First-principles data

Ga2Al2N3P (space group R3m) (+1% biaxial strain in the (0001) plane) was studied in r²SCAN, where its lattice parameter a equals 3.314 Å, its length of lattice vector c equals 32.88 Å, its crystallographic density Dx equals 4.243 g/cm3, its average distance from each atom to its closest neighbor equals 1.984 Å, its shortest N nearest-neighbour distance equals 1.891 Å and its longest N bond length in the first coordination shell equals 2.009 Å.
Mg3Cd2Zn3O8 (space group No. 8) was studied in r²SCAN, where its lattice parameter a equals 22.39 Å, its b-axis lattice constant equals 3.323 Å, its length of lattice vector c equals 5.744 Å, its crystallographic density Dx equals 5.001 g/cm3, its average distance from each atom to its closest neighbor equals 1.991 Å and its lattice angle β of the conventional cell equals 104.8 deg.
Within r²SCAN, Cu substituting for Cd in Mg3CdO4 (space group Pmn21) (1 in 4) is found to have a lattice parameter a of 6.689 Å, a b-axis lattice constant of 5.786 Å, a length of lattice vector c of 5.180 Å, a doped-site bond distance d_avg, averaged over the 4 nearest neighbours of 2.014 Å and a change in average atomic volume of -2.136 %.
Au2In2SnSb (space group No. 160) was studied in r²SCAN, where its lattice parameter a equals 4.624 Å, its length of lattice vector c equals 24.11 Å, its crystallographic density Dx equals 9.641 g/cm3 and its average distance from each atom to its closest neighbor equals 2.859 Å.
Hf4C2SiSn (space group No. 187) was studied in r²SCAN, where its lattice parameter a equals 3.302 Å, its length of lattice vector c equals 13.88 Å, its crystallographic density Dx equals 11.21 g/cm3 and its average distance from each atom to its closest neighbor equals 2.439 Å.
Sc3N2 (space group No. 164) was studied in r²SCAN, where its lattice parameter a equals 3.211 Å, its length of lattice vector c equals 7.921 Å, its crystallographic density Dx equals 3.824 g/cm3, its average distance from each atom to its closest neighbor equals 2.198 Å, its shortest Sc nearest-neighbour distance equals 2.176 Å and its longest Sc bond length in the first coordination shell equals 2.289 Å.
VO (vanadium monoxide) (space group No. 166) (relaxed from R-3m) was studied in r²SCAN, where its lattice parameter a equals 2.643 Å, its crystallographic density Dx equals 6.386 g/cm3, its average distance from each atom to its closest neighbor equals 2.097 Å and its minimum V–neighbor distance d_min equals 2.097 Å. When VO (rock-salt, Fm-3m) is measured, the density is 5.758 g/cm³ (287 K).
Within GGA-PBEsol, CrNi3S4 (space group P-43m) is found to have a lattice parameter a of 5.124 Å.
Within r²SCAN, TiTaCu5Pt (space group No. 25) (-1.2% (001) biaxial strain) is found to have a lattice parameter a of 2.642 Å, a b-axis lattice constant of 4.344 Å, a length of lattice vector c of 9.370 Å, a crystallographic density Dx of 11.45 g/cm3, an average distance from each atom to its closest neighbor of 2.617 Å and a shortest Ta nearest-neighbour distance of 2.642 Å.
BaAu2O2 (space group No. 141) was studied in r²SCAN, where its lattice parameter a equals 6.006 Å, its length of lattice vector c equals 10.61 Å, its crystallographic density Dx equals 9.773 g/cm3 and its average distance from each atom to its closest neighbor equals 2.148 Å.
Nb substituting for Ti (site 3 of 4) in Ti4ZnGa11 (space group P4mm) (25% Nb) was studied in r²SCAN, where its lattice parameter a equals 3.834 Å, its length of lattice vector c equals 16.74 Å, its doped-site bond distance d_avg, averaged over the 12 nearest neighbours equals 2.784 Å and its change in average atomic volume equals 0.508 %.
Within r²SCAN, CrRh2 (space group No. 194) is found to have a lattice parameter a of 2.652 Å, a length of lattice vector c of 12.82 Å, a crystallographic density Dx of 10.97 g/cm3, an average distance from each atom to its closest neighbor of 2.521 Å, a shortest Cr nearest-neighbour distance of 2.521 Å and a longest Cr bond length in the first coordination shell of 2.652 Å.
The Sn(As) defect in KAs4O6Br (space group No. 191) (1/12 substitution) was studied in r²SCAN, where its lattice parameter a equals 5.318 Å, its length of lattice vector c equals 9.119 Å, its doped-site bond distance d_avg, averaged over the 3 nearest neighbours equals 2.038 Å and its change in average atomic volume equals 2.966 %.
Within r²SCAN, MgTi2Sn (space group P4/mmm) is found to have a lattice parameter a of 4.146 Å and a length of lattice vector c of 4.337 Å.
Within r2SCAN+D3(BJ), TeAs2 (space group P-3m1) is found to have a lattice parameter a of 3.917 Å, a length of lattice vector c of 16.72 Å, a crystallographic density Dx of 6.220 g/cm3, an average distance from each atom to its closest neighbor of 2.712 Å, a shortest Te nearest-neighbour distance of 2.789 Å and a longest Te bond length in the first coordination shell of 2.953 Å.
Within r²SCAN, ZrFeRhGa (space group No. 216) is found to have a lattice parameter a of 6.152 Å, a crystallographic density Dx of 9.120 g/cm3, an average distance from each atom to its closest neighbor of 2.664 Å, a shortest Zr nearest-neighbour distance of 2.664 Å and a longest Zr bond length in the first coordination shell of 2.664 Å.
La3ZnN (space group No. 123) was studied in GGA-PBEsol, where its lattice parameter a equals 3.777 Å, its length of lattice vector c equals 8.201 Å, its crystallographic density Dx equals 7.042 g/cm3, its average distance from each atom to its closest neighbor equals 2.593 Å and its mean separation ⟨d⟩ between zinc and its 8 closest neighbors equals 3.182 Å.
K2CuNbS4 (space group No. 70) was studied in B3LYP, where its lattice parameter a equals 5.666 Å, its b-axis lattice constant equals 13.685 Å and its length of lattice vector c equals 23.774 Å. Experiment gives K2CuNbS4 (Fddd) a = 5.585, b = 13.132, c = 23.126 Å (diffraction, on the paper's own axes).
Within r²SCAN, ScRuCo2C (space group P4/mmm) is found to have a lattice parameter a of 3.837 Å, a length of lattice vector c of 4.023 Å, a crystallographic density Dx of 7.736 g/cm3, an average distance from each atom to its closest neighbor of 2.096 Å, a shortest Ru nearest-neighbour distance of 2.011 Å and a longest Ru bond length in the first coordination shell of 2.011 Å.
cubic germanium telluride was studied in HSE, where its lattice parameter a equals 5.954 Å. In the lab, GeTe (Fm-3m) shows a = 6.009 Å (NaCl type, high-temperature cubic phase, above about 720 K).
Ti3Ru2Ir (space group I4/mmm) (-1.2% biaxial strain in the (001) plane) was studied in r²SCAN, where its lattice parameter a equals 4.299 Å, its length of lattice vector c equals 18.69 Å, its crystallographic density Dx equals 10.35 g/cm3, its average distance from each atom to its closest neighbor equals 2.645 Å, its shortest Ti nearest-neighbour distance equals 2.635 Å and its longest Ti bond length in the first coordination shell equals 3.149 Å.
The Ir(Ga) defect (site 2 of 2) in gamma-gallium selenide (space group No. 160) (1/14 substitution) was studied in HSE06+D3, where its lattice parameter a equals 3.783 Å, its length of lattice vector c equals 24.34 Å, its doped-site bond distance d_avg, averaged over the 4 nearest neighbours equals 2.419 Å and its change in average atomic volume equals -0.349 %.
Within r²SCAN, Sn5Ge4Si (space group C2) is found to have a lattice parameter a of 6.086 Å, a b-axis lattice constant of 30.65 Å and a length of lattice vector c of 4.303 Å.
skutterudite iridium triantimonide was studied in MS2, where its lattice parameter a equals 9.287 Å. When it is measured, a = 9.249 Å (diffraction).